Calculated properties

With DFT (PBEsol), we obtain for TiTaCN in P4/mmm, no. 123 a lowest optical phonon at the zone centre (negative if imaginary) of 216.7 cm⁻¹, a resistivity from phonons at 300 K (in the basal plane) of 19.12 μΩ cm, a resistivity from phonons at 300 K (along c) of 15.00 μΩ cm, an electron-phonon coupling constant λ of 0.809 and an electrons' mean free path at 300 K of 4.539 nm.
With DFT (PBEsol), we obtain for CuPt-ordered Ga2PAs in R3m (+0.75% biaxial strain in the (11-20) plane) a lowest optical phonon at the zone centre (negative if imaginary) of 68.28 cm⁻¹.
With EAM (force field), we obtain for W5Mo3 in R32 a lowest optical phonon at the zone centre (negative if imaginary) of 108.3 cm⁻¹.
Calculations on BaSrNb2O6 in P4/mmm, no. 123 with MACE-MPA-0 (machine-learned potential) yield a lowest optical phonon at the zone centre (negative if imaginary) of 46.91 cm⁻¹.
Calculations on sphalerite ZnSe (+1.6% biaxial strain in the (001) plane) with DFT (PBEsol) yield a lowest optical phonon at the zone centre (negative if imaginary) of 203.4 cm⁻¹, a mean lattice thermal conductivity at 300 K of 17.89 W/(m K), a lattice thermal conductivity across the c axis at 300 K of 18.23 W/(m K), a lattice thermal conductivity along the c axis at 300 K of 17.22 W/(m K) and a mean lattice thermal conductivity at 300 K with a single isotope of each element of 18.83 W/(m K). In the lab, unstrained ZnSe (F-43m) shows a thermal conductivity of 18 W/(m K) (polycrystal, CVD) and a thermal conductivity of 0.19 W/(cm K) (298 K).
Calculations on cubic ZnS (+1% biaxial strain in the (001) plane) with DFT (PBEsol) yield a lowest optical phonon at the zone centre (negative if imaginary) of 274.8 cm⁻¹, a mean lattice thermal conductivity at 300 K of 41.36 W/(m K), a lattice thermal conductivity across the c axis at 300 K of 41.84 W/(m K), a lattice thermal conductivity along the c axis at 300 K of 40.38 W/(m K) and a mean lattice thermal conductivity at 300 K with a single isotope of each element of 47.31 W/(m K). In the lab, unstrained ZnS (F-43m) shows a thermal conductivity of 27.2 W/(m K) (298 K, multispectral-grade CVD). In the lab, unstrained ZnS (zincblende, F-43m) shows a thermal conductivity of 0.264 W/(cm K), or 26.4 W/(m K) (273 K).
With DFT (PBEsol), we obtain for Ca2N in R-3m (+1.5% biaxial strain in the (0001) plane, other dimensions held) a lowest optical phonon at the zone centre (negative if imaginary) of 165.9 cm⁻¹.
With DFT (PBEsol), we obtain for NaLi5P2 in P3m1, no. 156 (+2% biaxial strain in the (0001) plane) a lowest optical phonon at the zone centre (negative if imaginary) of 107.8 cm⁻¹, a mean electronic relative permittivity of 6.949 and a long-wavelength refractive index (mean over directions) of 2.636.
With EAM (force field), we obtain for FeCo2Ni in P4/mmm a lowest optical phonon at the zone centre (negative if imaginary) of 202.1 cm⁻¹.
With PBEsol+D3(BJ), we obtain for K2Te in Fm-3m, no. 225 a lowest optical phonon at the zone centre (negative if imaginary) of 118.4 cm⁻¹.
With PET-OMat-S (machine-learned potential), we obtain for IrCuAl3 in P3m1, no. 156 a lowest optical phonon at the zone centre (negative if imaginary) of 130.2 cm⁻¹.
With DFT (PBEsol), we obtain for TaCo2Al in P4/mmm, no. 123 a lowest optical phonon at the zone centre (negative if imaginary) of 144.1 cm⁻¹, a resistivity from phonons at 300 K (in the basal plane) of 20.84 μΩ cm, a resistivity from phonons at 300 K (along c) of 13.17 μΩ cm, an electron-phonon coupling constant λ of 0.595 and an electrons' mean free path at 300 K of 8.163 nm.
Calculations on Ag2CuIn in I-4m2, no. 119 with DFT (PBEsol) yield a lowest optical phonon at the zone centre (negative if imaginary) of 97.76 cm⁻¹, a resistivity from phonons at 300 K (in the basal plane) of 5.202 μΩ cm, a resistivity from phonons at 300 K (along c) of 5.970 μΩ cm, an electron-phonon coupling constant λ of 0.336 and an electrons' mean free path at 300 K of 16.11 nm.
Calculations on fluorite-type PtAl2 (+1.5% biaxial strain in the (110) plane) with MEAM (force field) yield a lowest optical phonon at the zone centre (negative if imaginary) of 309.7 cm⁻¹.
Calculations on Al4PAs3 in I-42m with PET-OMAD-S (machine-learned potential) yield a lowest optical phonon at the zone centre (negative if imaginary) of 94.12 cm⁻¹, a mean lattice thermal conductivity at 300 K of 40.52 W/(m K), a lattice thermal conductivity across the c axis at 300 K of 41.79 W/(m K), a lattice thermal conductivity along the c axis at 300 K of 37.98 W/(m K) and a mean lattice thermal conductivity at 300 K with a single isotope of each element of 40.52 W/(m K).
Calculations on rutile MgF2 in P42/mnm, no. 136 (at 6 GPa) with PET-OMAD-S (machine-learned potential) yield a lowest optical phonon at the zone centre (negative if imaginary) of -61.19 cm⁻¹.
Calculations on SrFe2ZrO6 in R32, no. 155 with PET-OMat-S (machine-learned potential) yield a lowest optical phonon at the zone centre (negative if imaginary) of -231.8 cm⁻¹.
Calculations on InAlN2 in R-3m with DFT (PBEsol) yield a lowest optical phonon at the zone centre (negative if imaginary) of 184.9 cm⁻¹.
With DFT (PBE), we obtain for MgZnO2 in R-3m, no. 166 (-2% biaxial strain in the (0001) plane) a lowest optical phonon at the zone centre (negative if imaginary) of 160.3 cm⁻¹, a mean electronic relative permittivity of 3.997, a long-wavelength refractive index (mean over directions) of 1.999 and a birefringence (extraordinary less ordinary index) of 0.005.
With DFT (PBEsol), we obtain for hexagonal close-packed Ti a lowest optical phonon at the zone centre (negative if imaginary) of 128.0 cm⁻¹, a resistivity from phonons at 300 K (in the basal plane) of 52.78 μΩ cm, a resistivity from phonons at 300 K (along c) of 50.66 μΩ cm, an electron-phonon coupling constant λ of 0.652 and an electrons' mean free path at 300 K of 2.525 nm. When it is measured, the resistivity is 45.35 μΩ cm (single crystal, in the basal plane, 273 K), the resistivity is 48 μΩ cm (single crystal, along c, 273 K) and the electron–phonon coupling constant is 0.38 (by McMillan's formula, from Tc and Debye temperature, mu* = 0.13).
Calculations on B2 TiRu in Pm-3m (+2% biaxial strain in the (110) plane) with DFT (PBEsol) yield a lowest optical phonon at the zone centre (negative if imaginary) of 208.0 cm⁻¹, an electron-phonon coupling constant λ of 0.143 and an electrons' mean free path at 300 K of 32.14 nm.
Calculations on AuCu2In in P-3m1, no. 164 with PET-MAD-S 1.6 (machine-learned potential) yield a lowest optical phonon at the zone centre (negative if imaginary) of 66.02 cm⁻¹.
Calculations on PbTiO3 in P4mm, no. 99 (+2.25% biaxial strain in the (001) plane) with DFT (PBEsol) (remark: doubtful) yield a lowest optical phonon at the zone centre (negative if imaginary) of -51.49 cm⁻¹.
With DFT (PBEsol), we obtain for Zr2CP in P-3m1, no. 164 a lowest optical phonon at the zone centre (negative if imaginary) of 175.7 cm⁻¹, a resistivity from phonons at 300 K (in the basal plane) of 83.86 μΩ cm, a resistivity from phonons at 300 K (along c) of 94.31 μΩ cm, an electron-phonon coupling constant λ of 1.270 and an electrons' mean free path at 300 K of 2.128 nm.
Calculations on HfVWC2 in R3m, no. 160 with DFT (r2SCAN) yield a lowest optical phonon at the zone centre (negative if imaginary) of 100.8 cm⁻¹.
With EAM (force field), we obtain for Ag2CuAl in P3m1, no. 156 a lowest optical phonon at the zone centre (negative if imaginary) of 52.55 cm⁻¹.
Calculations on HfZrCrN3 in P3m1, no. 156 with MACE-MPA-0 (machine-learned potential) yield a lowest optical phonon at the zone centre (negative if imaginary) of 90.89 cm⁻¹.
Calculations on TaVN in P4/nmm, no. 129 with DFT (r2SCAN) yield a lowest optical phonon at the zone centre (negative if imaginary) of 109.2 cm⁻¹, a resistivity from phonons at 300 K (in the basal plane) of 10.26 μΩ cm, a resistivity from phonons at 300 K (along c) of 58.11 μΩ cm, an electron-phonon coupling constant λ of 0.351 and an electrons' mean free path at 300 K of 9.213 nm.
Calculations on NbMoCN in P3m1, no. 156 with DFT (PBEsol) yield a lowest optical phonon at the zone centre (negative if imaginary) of 216.7 cm⁻¹, a resistivity from phonons at 300 K (in the basal plane) of 17.94 μΩ cm, a resistivity from phonons at 300 K (along c) of 24.87 μΩ cm, an electron-phonon coupling constant λ of 0.144 and an electrons' mean free path at 300 K of 15.84 nm.
With DFT (PBE), we obtain for hcp Re in P63/mmc, no. 194 a lowest optical phonon at the zone centre (negative if imaginary) of 85.72 cm⁻¹.
Calculations on Mn2Co2PdNi3 in Pmm2, no. 25 with PET-OMat-S (machine-learned potential) yield a lowest optical phonon at the zone centre (negative if imaginary) of 131.7 cm⁻¹.
Calculations on InGaBN3 in I4mm, no. 107 with SevenNet-0 (machine-learned potential) yield a lowest optical phonon at the zone centre (negative if imaginary) of -768.2 cm⁻¹.